YCo3Ga2 intermetallic (space group Cmmm, #65)
functional: r²SCAN
energy above hull: 94 meV/atom
cohesive energy: 4.29 eV/atom
states at Fermi level: 0.33 per eV per atom
unenhanced Sommerfeld coefficient: 4.62 mJ/(mol K²)
density: 7.49 g/cm³

CoVO4 (space group C2/m)
functional: r2SCAN+U
vibrational entropy (50 K): 2.4 J/(mol K)
vibrational entropy (100 K): 13.2 J/(mol K)
vibrational entropy (200 K): 48.0 J/(mol K)
vibrational entropy (298 K): 83.4 J/(mol K)
vibrational entropy (600 K): 167.4 J/(mol K)
vibrational entropy (1000 K): 238.2 J/(mol K)

Y3NiZn2 intermetallic (space group Pnma, #62)
functional: r²SCAN
energy above hull: 28 meV/atom
cohesive energy: 3.68 eV/atom
states at Fermi level: 0.62 per eV per atom
unenhanced Sommerfeld coefficient: 8.70 mJ/(mol K²)
density: 5.67 g/cm³

Ti5C4O (space group R-3m, #166)
functional: r2SCAN, harmonic, at constant volume
harmonic heat capacity at 298 K by r2SCAN: 179 J/(mol K)

BaPd2Cu3 intermetallic (space group P6/mmm, #191)
functional: r²SCAN
energy above hull: 88 meV/atom
cohesive energy: 3.89 eV/atom
states at Fermi level: 0.29 per eV per atom
unenhanced Sommerfeld coefficient: 4.08 mJ/(mol K²)
density: 8.48 g/cm³

Ca2Pd2Al (space group C2/c)
functional: r²SCAN
isochoric heat capacity (50 K): 40.0 J/(mol K)
isochoric heat capacity (100 K): 84.0 J/(mol K)
isochoric heat capacity (200 K): 111.0 J/(mol K)
isochoric heat capacity (298 K): 118.0 J/(mol K)
isochoric heat capacity (600 K): 123.0 J/(mol K)
isochoric heat capacity (1000 K): 124.0 J/(mol K)

Sc4IrCu2Al intermetallic (space group R-3m, #166)
functional: r²SCAN
energy above hull: 14 meV/atom
cohesive energy: 4.90 eV/atom
states at Fermi level: 0.56 per eV per atom
unenhanced Sommerfeld coefficient: 10.56 mJ/(mol K²)
density: 6.22 g/cm³
formation energy with spin-orbit coupling: -0.567 eV/atom

YBe2 (space group Fd-3m)
functional: r2SCAN, harmonic
ratio of the lowest phonon gap's upper edge to its lower (1 if there is no gap) by r2SCAN: 1.26
zero-point energy by r2SCAN: 50.4 meV per atom
vibrational entropy at 298 K by r2SCAN: 71.4 J/(mol K)

Co5Ni2In11 (space group F222), double counting: fixed, bands: pbesol, kelvin: 600
functional: PBEsol+DMFT at 600 K with a fixed double counting
magnetic ions' share of the states at the poorer edge of the gap by DMFT, taken as 0 if there is no gap or a wide band sets it: 0.00 %
electronic heat capacity coefficient by DMFT: 110 mJ/(mol K²)

kotulskite (PdTe) (space group P63/mmc)
functional: PBEsol+DMFT
electronic heat capacity coefficient γ: 2.668 mJ/(mol K²)
experiment: Sommerfeld coefficient = 6.3 mJ/(mol K²) (below 10 K, from the heat capacity, on a polycrystal)

Mg5Au4Zn4 (space group I4/m)
functional: r²SCAN
energy above hull: 31 meV/atom
cohesive energy: 2.56 eV/atom
states at Fermi level: 0.26 per eV per atom
unenhanced Sommerfeld coefficient: 8.1 mJ/(mol K²)
density: 8.38 g/cm³
formation energy with spin-orbit coupling: -0.407 eV/atom

Ta3VW4 (space group P4/mmm), (110) surface, 6.7 Å film
functional: PBEsol+DMFT
electronic heat capacity coefficient γ: 15.336 mJ/(mol K²)